Calculated properties

film of α-Al(111) on tetragonal ScPO₄(110) | r²SCAN+rVV10 with HSE06 band edges (remark: this method failed a lab check: a barrier's change between two metals on one substrate) | electron Schottky barrier: 1.41 eV | hole Schottky barrier: 5.29 eV
GaPSeS3 (P1), F on S's site, site 1a at 0.59 0.66 0.74 | r²SCAN with HSE06 band edges | unpaired-spin count for q = +1: 0.00 | unpaired-spin count for q = 0: 1 | unpaired-spin count for q = -1: 0.00
intermetallic Ag₄AuZn₁₀ (C2/m, monoclinic) | r2SCAN | average QTAIM charge of Ag: -0.36 e | average QTAIM charge of Au: -0.83 e | average QTAIM charge of Zn: 0.22 e
lutetium iron carbide (Lu₉Fe₅C₉) (P2₁/m, monoclinic), (001)-oriented surface | r2SCAN | E_surf: 1.85 J m-2
lanthanum aluminum oxide (LaAlO₃) (Cmcm, orthorhombic), absolute temperature 300 K | r2SCAN | force from third-order IFCs as % of that from second-order IFCs at classical thermal displacements: 14 | 100 × τ_4ph⁻¹/τ_total⁻¹ for heat-carrying modes: 5 | tunnelling contribution as a percentage of thermal conductivity: 11
Hf5In2 (C2/m), (100) surface, 6.3 Å film | HSE06 | workfunction: 3.42 eV
Au6AlGe2 (C2/m) | r2SCAN (remark: metallic, and in good metals electrons carry most of the heat) | B/G ratio: 6.11 | longitudinal speed of sound: 2.92 km/s | shear sound velocity: 1.07 km/s | average sound speed v_avg: 1.22 km/s | Debye temperature (ΘD): 138 K | glass limit of κ_lat: 0.41 W m-1 K-1
(SF₃)(BF₄) (P23, cubic) | HSE06 | calculated direct gap Eg^dir: 7.73 eV
BaLa2FeN4 (Cmcm) | HSE06 | calculated direct gap Eg^dir: 0.72 eV
Cs₃OBr (Pm3̄m, cubic) | the RPA on the bulk modulus (on r²SCAN's orbitals) | RPA bulk modulus: 18 GPa
intermetallic La₂Pd₂Tl (P4/mbm, tetragonal), P = 1.5 GPa | r2SCAN (remark: doubtful) | electronic density of states near the Fermi level (within about 0.2 eV): 0.505 states/eV per atom
Sr3As4 (Fdd2) | r²SCAN+rVV10 | energy above the convex hull: 0.0 meV per atom | E_coh: 3.75 eV per atom | crystallographic density Dx: 4.72 g/cm3
SnPbCl₂I₂ (P1̄, triclinic) | HLE17 (remark: doubtful) | reciprocal of the direction-averaged inverse hole effective mass: 3.297 m₀
cesium yttrium mercury selenide (CsYHgSe₃) (Cmcm, orthorhombic), [010] axis strained uniaxially by +0.75% | r2SCAN | reciprocal of the direction-averaged inverse hole effective mass: 0.491 m₀ | strain energy: 0.129 meV per atom | uniaxial stress (tension positive): 0.212 GPa
sodium silver bromide (Na₄Ag₃Br₈) (C2/m, monoclinic) | r²SCAN+rVV10 | N_4d(EF) of Ag in states/(eV·Ag atom): 0.74 | N_4p(EF) of Br in states/(eV·Br atom): 0.52
lanthanum aluminum oxide (LaAl₃O₆) (C2/c, monoclinic), conduction electrons | r²SCAN + spin-orbit coupling | S at carrier concentration 1e+18 cm⁻³ and T = 600 K: -490 μV/K | S at carrier concentration 1e+19 cm⁻³ and T = 600 K: -294 μV/K | S at carrier concentration 1e+20 cm⁻³ and T = 600 K: -121 μV/K
intermetallic EuNi₅ (P6/mmm, hexagonal) | r2SCAN | volume-specific absorption cross-section σ_abs/V of a small sphere in H₂O (400–700 nm): 17 μm²/μm³ | volume-specific absorption cross-section σ_abs/V of a small sphere in H₂O (700–1350 nm): 4.7 μm²/μm³
defect chalcopyrite CdAl₂S₄, absolute temperature 600 K | r2SCAN | phononic part of the thermal conductivity for heat flow along the crystallographic a axis: 3.1 W m-1 K-1 | κL along b: 3.1 W m-1 K-1 | lattice thermal conductivity along [001]: 3.0 W m-1 K-1
Cu2Sb-type MnAlGe | r2SCAN | mean atomic volume: 14.8 Å^3/atom; vs experimental value: volume = 15.15 Å³/atom (diffraction)
AgB₂O₄ (I4̄2d, tetragonal) | r2SCAN | nearest-neighbour B–O distance: 1.45 Å | nearest-neighbour Ag–O distance: 2.08 Å
NiAs-type ScTe (P6₃/mmc, hexagonal) | r2SCAN | mean atomic volume: 25.8 Å^3/atom
intermetallic EuYTl₂ (P4/mmm, tetragonal) | r2SCAN | electric field gradient (EFG) Vzz at europium nuclei: -3.83 ×10²¹ V/m² | η of the EFG at Eu: 0.00 | abs(CQ) for Eu: 83.7 MHz | position of the highest-frequency peak in the europium NQR spectrum: 25.1 MHz | electric field gradient (EFG) Vzz at yttrium nuclei: 3.25 ×10²¹ V/m² | η of the EFG at Y: 0.00
6R-PbI₂, absolute temperature 300 K | r²SCAN+rVV10 | force from third-order IFCs as % of that from second-order IFCs at classical thermal displacements: 29 | 100 × τ_4ph⁻¹/τ_total⁻¹ for heat-carrying modes: 24 | tunnelling contribution as a percentage of thermal conductivity: 5
hexagonal VSi₂ | PBEsol | lowest zone-center optical phonon frequency (negative if imaginary): 156.4 cm⁻¹